The first ionization energy is 5.79 eV for In, 5.14 eV for Na, 4.07 eV for Fr, 6.83 eV for Hf, 7.65 eV for Mg, 5.54 eV for Ce, 8.42 eV for Po, 6.31 eV for Th, 6.75 eV for V and 6.15 eV for Gd.